LaCd5Sr4 (P4/mmm); hybrid DFT (HSE06); formation energy: -0.3 eV per atom
rhombohedral CaPtF6(01-12) on PuBr3-type DyCl3(021); r2SCAN+rVV10; work of separation: 0.29 J/m²; shortest distance across: 2.24 Å; interface dipole: -0.81 eV
KLiZnO2 (C2/m), at 300 K; DFT (r2SCAN); cubic forces at classical thermal displacements percent of harmonic: 24; four phonon percent of heat carrying phonons scattering: 13; tunnelling percent of conductivity: 7
BiBr (P-1), Ge substituting for Bi (site 3 of 4), 1 in 16; DFT-LDA (remark: doubtful: the moment doesn't fit the electron count, so bands are partly filled on this k-mesh); net spin moment of the cell: 0.778 μB; largest spin moment on one atom: 0.394 μB
rhombohedral Bi2Se3(0001) on cubic BaZrO3(100); r2SCAN+rVV10; work of separation: 0.397 J/m²; shortest distance across: 3.13 Å; interface dipole: 0.0107 eV
Mn3Si4 (I4/mmm); DFT (r2SCAN); bulk modulus: 232 GPa
EuMnOSe (Cmc21); DFT (r2SCAN); energy above hull: 16 meV/atom; cohesive energy: 4.80 eV/atom; density: 5.99 g/cm³
B20 MnGe, ↑↑↓↓ spin order; DFT (r2SCAN); density of states within about 0.2 eV of the Fermi level: 0.481 states/eV per atom; largest spin moment on one atom: 2.994 μB [observed: MnGe (B20 cubic, P213): ordered moment = 1.83 μB (for Mn, 10 K, neutron powder diffraction)]
SnBe2SiAs4 (I-4); hybrid DFT (HSE06); calculated least direct gap: 1.69 eV; calculated band gap with spin-orbit coupling: 1.20 eV; calculated least direct gap with spin-orbit coupling: 1.57 eV
K3SbSe3 (P2_13), (100) surface plane, Se-terminated, with 2 K beneath; r2SCAN+rVV10; surface energy: 0.3 J/m²
V2RbIO8 (C2/m); DFT (r2SCAN); calculated band gap: 1.8 eV
FeBa3Sb2O6 (C2/m); r2SCAN+U; elastic constant (C44): 39.3 GPa; elastic constant (C55): 37.7 GPa; elastic constant (C66): 46.5 GPa; elastic constant (C15): -2.7 GPa; elastic constant (C25): 12.1 GPa; elastic constant (C35): -0.6 GPa